formula	symmetry	case	expt.	theory	remark	result
LiScPt	P2$_1$/m, #11	-	-	DFT-r2SCAN	-	DOS within ~0.4 eV of E$_F$ 0.561 states/eV per atom; maximum phonon frequency at Γ (simulation cell) 498.8 1/cm
altaite (lead telluride)	-	at a temperature of 300 K	thermal conductivity = 2 W/(m K) (300 K)	r2SCAN+rVV10	-	lattice heat conductivity 1.8 W m-1 K-1; κ$_{lat}$ without phonon-isotope scattering 1.8 W m-1 K-1; lattice thermal conductivity at a crystallite size of 100 nm 1.6 W m-1 K-1; thermal diffusivity α (lattice only) 1.5 mm²/s; volumetric specific heat at constant volume 1.20 MJ/(m³ K); heat-capacity-weighted anharmonic phonon linewidth as a percentage of frequency 5.3
NiPuCl$_6$	C2/m, #12	-	-	r2SCAN+U+rVV10	-	energy above hull (E$_{hull}$) 66 meV atom⁻¹; mass per unit volume 4.29 g/cc; spin-orbit-corrected formation energy per atom -1.625 eV per atom
Y2FeAuC	P4/mmm	-	-	DFT-r2SCAN	-	mean interband ε″ (800–2500 nm) 22
alpha-potassium yttrium tungstate	-	at a temperature of 600 K	-	DFT-r2SCAN	-	lattice heat conductivity 1.6 W m-1 K-1; κ$_{lat}$ without phonon-isotope scattering 1.6 W m-1 K-1; lattice thermal conductivity at a crystallite size of 100 nm 1.5 W m-1 K-1; thermal diffusivity α (lattice only) 0.55 mm²/s; volumetric specific heat at constant volume 2.88 MJ/(m³ K); heat-capacity-weighted anharmonic phonon linewidth as a percentage of frequency 4.5
Sc$_2$GaAl$_5$N$_8$	Cm, #8	neutral vacant Al site (site 2 of 4), 64 atoms/cell	-	r2SCAN+D3(BJ)	-	net magnetic moment of the simulation cell (spin only) 3 Bohr magnetons; highest spin magnetic moment among all atomic sites 0.620 Bohr magnetons
C3H8Cl5N2NaO2Os	P-1	-	-	r2SCAN+rVV10	-	hole effective mass m$_h$* at 2° to the [1−1−1] axis 19 m0
YSc$_5$Al$_4$	P4/mmm, #123	-	-	DFT-r2SCAN	-	mean atomic volume 21.2 Å³ per atom
xenon (Xe)	P6$_3$/mmc, #194	-	Xe (Fm-3m): band gap = 9.28 eV (experimental value quoted from Haensel et al.)	evGW0@PBEsol	-	theoretical E$_g$ (direct) 9.889 eV
ZrMoSi	Pnma, #62	neutral vacant Zr site, Zr-rich	-	DFT-r2SCAN	ends as Mo on Zr's site, 3.4 Å from a vacancy of Mo	net magnetic moment change Δμ 0.0 Bohr magnetons
K4P3	Cmcm	-	-	r2SCAN with spin–orbit coupling	The undoped crystal's own electrons and holes change the coefficient by 10 μV/K or more up to 10²¹ per cm³ at 300 K, up to 10²¹ at 600 K and up to 10²¹ at 900 K, and the second set's often at heavier doping and lower temperature too. Those values, of which some even have their sign reversed, hang on the overlap, and on giving electrons and holes the same relaxation time. r2SCAN can close a real gap. HSE06 gives these bands no gap	intrinsic a-axis conductivity normalised by the relaxation time τ at 300 K 100 ×10¹⁸ per Ω m s; intrinsic a-axis conductivity normalised by the relaxation time τ at 600 K 99 ×10¹⁸ per Ω m s; intrinsic a-axis conductivity normalised by the relaxation time τ at 900 K 95 ×10¹⁸ per Ω m s; intrinsic σ/τ along b at 300 K 2.4 ×10¹⁸ per Ω m s; intrinsic σ/τ along b at 600 K 2.5 ×10¹⁸ per Ω m s; intrinsic σ/τ along b at 900 K 2.6 ×10¹⁸ per Ω m s
Cd$_2$Cr$_3$IrSe$_8$	P4$_3$32, #212	-	-	DFT-r2SCAN	-	maximum local moment m$_{max}$ 2.94 Bohr magnetons; J$_s$ 0.33 T; energy of the lowest non-ferromagnetic order relative to the ferromagnetic state 5 meV per magnetic atom
WAuNi$_2$	I-4m2, #119	-	-	DFT-PBEsol	-	DOS within ~0.2 eV of E$_F$ 0.793 states/eV per atom; mean carrier speed at the Fermi energy 2.616 10⁵ m/s; Hill shear modulus 75.13 GPa; VRH Young's modulus 205.4 GPa; stiffness matrix element C11 304.5 GPa; stiffness matrix element C12 257.6 GPa
AgIn$_3$P$_2$Te$_2$	P-4m2, #115	H interstitial defect, at the defect's most favorable μ limit	-	r2SCAN+rVV10 with HSE06 band edges	-	defect formation energy ΔH$_D$,q (q = +1, E$_F$ = E$_V$) 1.17 eV; defect formation energy ΔH$_D$,q (q = -1, E$_F$ = E$_V$) 2.31 eV
KBN$_2$H$_6$	P2$_1$, #4	n-type conduction	-	HSE06 with spin–orbit coupling	-	peak relaxation-time-normalized power factor at 300 K 11 ×10¹⁰ W/(m K² s); peak relaxation-time-normalized power factor at 600 K 26 ×10¹⁰ W/(m K² s); peak relaxation-time-normalized power factor at 900 K 40 ×10¹⁰ W/(m K² s)
aminophenazone (C$_{13}$H$_{17}$N$_3$O)	Cc, #9	-	-	r2SCAN+rVV10	-	m$_h$* along c 6.0 m0; hole effective mass along the b axis 44 m0
Cs$_2$KFeF$_6$	Fm-3m, #225	-	-	r2SCAN+U	-	mean local plus induced spin moment per Fe atom 5 Bohr magnetons
Ni$_4$Ga$_3$Si	R3, #146	-	-	DFT-r2SCAN	-	Ni 3d electron count per atom (filled states) 8.9; E$_F$-referenced center of mass of the occupied Ni 3d partial DOS -2.55 eV; Ga 4s electron count per atom (filled states) 1.1; E$_F$-referenced center of mass of the occupied Ga 4s partial DOS -7.64 eV; Ga 4p electron count per atom (filled states) 2.4; E$_F$-referenced center of mass of the occupied Ga 4p partial DOS -4.94 eV
K$_2$AuHg	P2$_1$/m, #11	(111) slab	-	DFT-r2SCAN	-	work function φ 2.33 eV
C6H6N2O5	P-1	-	-	r2SCAN+rVV10	-	mean net atomic charge of C from Bader analysis 0.76 e; mean net atomic charge of H from Bader analysis 0.49 e; mean net atomic charge of O from Bader analysis -1.24 e; mean net atomic charge of N from Bader analysis -0.65 e
hydrogen trititanate (Ti$_3$O$_5$(OH)$_2$)	C2/m, #12	free holes	-	r2SCAN with spin–orbit coupling	The holes are so heavy that they may hop rather than move in bands, which the calculation assumes	peak relaxation-time-normalized power factor at 600 K 6.9 ×10¹⁰ W/(m K² s); peak relaxation-time-normalized power factor at 900 K 7.1 ×10¹⁰ W/(m K² s)
Cs$_2$CuCmBr$_6$	Fm-3m, #225	-	-	r2SCAN+rVV10	-	ΔE to next VB (same spin) 0.00 eV
MgZnRhO$_4$	Imma, #74	-	-	PBEsol+U	-	strongest IR peak position 522 1/cm; highest infrared intensity among the vibrational modes 1334 km/mol; summed IR intensity ΣI_IR 4468 km/mol; frequency of the highest polar LO mode 678 1/cm
BaAu$_2$GeSe$_2$S$_2$	C2, #5	-	-	r2SCAN+rVV10	-	CBM effective mass 0.38 m0